Q: What does r²SCAN give for a native oxygen interstitial in CaGd<sub>4</sub>O<sub>7</sub> in P-1?
A: The ΔV<sub>rel</sub>(O_i) is 0.7 Å3 and the Δμ<sub>tot</sub> of the cell upon incorporation of a single O atom is -1.98 μB.

Task: estimate the HSE result for C_Si at the GaP/Si(001) heterointerface (1.69×10¹⁴ per cm²).
Answer: energy change on moving the impurity from bulk silicon to the interface -0.38 eV and change in the band discontinuities (GaP minus silicon) 0.03 eV

Task: estimate the r2SCAN with HSE06 band edges result for Al on As's site in AlAsO4 in P3121 (in the growth that favours it most) (remark: further charges may be stable).
Answer: ΔE<sub>f</sub>(q = -1) with the Fermi energy at the VBM 6.60 eV and ΔE<sub>f</sub>(q = -2) with the Fermi energy at the VBM 11.07 eV

Q: What does r²SCAN give for Ni substituting for Mn in Mn2Ga5 in P4/mbm (1 in 12)?
A: The a is 8.788 Å, the unit-cell edge length c is 2.696 Å, the mean dopant-site bond length (CN = 12) is 2.657 Å and the ΔV/V (per-atom volumes) is -0.070 %.

Q: What does r2SCAN+rVV10 give for Fm-3m CoSi<sub>2</sub> (111) on top of Fdd2 PdF<sub>4</sub> (110) (remark: this method failed a lab check: work of separation)?
A: The work per unit area to separate the interface into two free surfaces is 3.65 J m⁻².

Task: estimate the DD-PBE0 result for Cs<sub>2</sub>NaNF<sub>6</sub> in Fm-3m.
Answer: theoretical direct gap E<sub>g</sub>,dir 6.043 eV

Task: estimate the r²SCAN result for NaY<sub>4</sub>C<sub>3</sub> in P6<sub>3</sub>/mmc.
Answer: average volume per atom 22 Å3/atom

Q: What does r2SCAN+rVV10 give for P-421m AgYTe2(001) on Ibam Ba2ZnBi2(010)?
A: The work per unit area to separate the interface into two free surfaces is 0.68 J m⁻², the minimum atom–atom distance between film and substrate is 3.27 Å and the interface dipole potential is 1.10 eV.

Q: What does r2SCAN+rVV10 give for Cd(OH)Cl (cadmium hydroxychloride) in P6<sub>3</sub>mc?
A: The energy above the convex hull is 0.0 meV per atom, the crystal binding energy relative to isolated atoms is 3.29 eV per atom and the density is 4.65 g/cc.

Task: estimate the r²SCAN result for YAuGa<sub>3</sub> in I-4m2.
Answer: worst-axis ρ<sub>0λ</sub> 33.3 ×10⁻¹⁶ Ω m²

Task: estimate the r2SCAN+rVV10 result for PtBi2 in Pnnm.
Answer: average volume per atom 26 Å3/atom
Experiment gives PtBi2 (Pa-3) a volume of 25.08 Å³/atom (diffraction).

Q: What does GGA-PBEsol give for AgHgF<sub>5</sub> in Immm?
A: The density is 5.846 g/cc, the average nearest-neighbor distance is 2.047 Å, the a is 4.063 Å, the b is 6.724 Å, the unit-cell edge length c is 8.390 Å and the Ag-site bond length averaged over the 6 nearest neighbours is 2.063 Å.

Task: estimate the r²SCAN result for BaZr(AsO4)2 in P-3.
Answer: K<sub>0</sub> 34 GPa

Task: estimate the r2SCANh result for wurtzite beryllium oxide in P6<sub>3</sub>mc.
Answer: average volume per atom 7 Å3/atom
In experiments on it, the volume is 6.90 Å³/atom (diffraction).

Task: estimate the r²SCAN result for a (001)-oriented body-centered tetragonal indium surface (outermost layer In, subsurface In).
Answer: surface energy σ 0.3 J m⁻²
As measured, In (I4/mmm) has a mean surface energy of 0.6 J/m².

Q: What does HSE06 with spin–orbit coupling give for holes in La3Si6N11 in P4bm?
A: The max. power factor/τ (T = 300 K) is 4.9 ×10¹⁰ W/(m K² s), the max. power factor/τ (T = 600 K) is 10 ×10¹⁰ W/(m K² s) and the max. power factor/τ (T = 900 K) is 13 ×10¹⁰ W/(m K² s).

Q: What does r2SCAN+rVV10 with dielectric-dependent hybrid r2SCAN band edges give for the P-4m2 AlInP<sub>2</sub> (112) [zincblende (110)]/P-4m2 Ga<sub>2</sub>AsP (112) [zincblende (110)] interface, coincidence cell 2 (remark: not checked against measurements)?
A: The valence band step from the substrate to the film is -0.47 eV and the conduction band step from the substrate to the film is 0.05 eV.

Task: estimate the r²SCAN result for Ag<sub>2</sub>GeS<sub>3</sub> in Cc.
Answer: elastic constant C<sub>44</sub> 13.8 GPa, elastic constant C<sub>55</sub> 12.0 GPa, elastic constant C<sub>66</sub> 11.7 GPa, elastic constant C<sub>15</sub> 7.7 GPa, elastic constant C<sub>25</sub> -7.6 GPa and elastic constant C<sub>35</sub> -1.2 GPa

Q: What does r²SCAN give for Mn3Pd in P-4m2?
A: The density is 7.61 g/cc, the E<sub>compound</sub> − E<sub>competing</sub> phases is 4 meV per atom, the crystal binding energy relative to isolated atoms is 3.71 eV per atom and the density of states at the Fermi level is 0.58 per eV per atom.

Task: estimate the r2SCAN+D4 result for the (110) surface of Y3ZnC3 in P4/mmm.
Answer: workfunction 3.7 eV

Task: estimate the HSE result for CsRbSn<sub>2</sub>O<sub>3</sub> in R-3m (+2.4% shear strain between [1-100] and [0001]).
Answer: average nearest-neighbor distance 2.362 Å, shortest O nearest-neighbour distance 2.048 Å and longest O bond length in the first coordination shell 2.054 Å

Q: What does r2SCAN+U give for CuSnO<sub>3</sub> (copper stannate) in Cc?
A: The rigidity modulus is 73 GPa and the Young's modulus of elasticity is 193 GPa.

Task: estimate the r2SCAN+U+rVV10 result for NaTlMnCl4 in P21/m.
Answer: minimum manganese–chlorine bond distance d<sub>min</sub> 2.34 Å, minimum sodium–chlorine bond distance d<sub>min</sub> 2.77 Å and minimum thallium–chlorine bond distance d<sub>min</sub> 3.05 Å

Q: What does r²SCAN give for B4PAsSb2 in Pmm2 (at 2 GPa)?
A: The lowest optical phonon frequency at Γ (imaginary shown as negative) is 114.2 cm-1.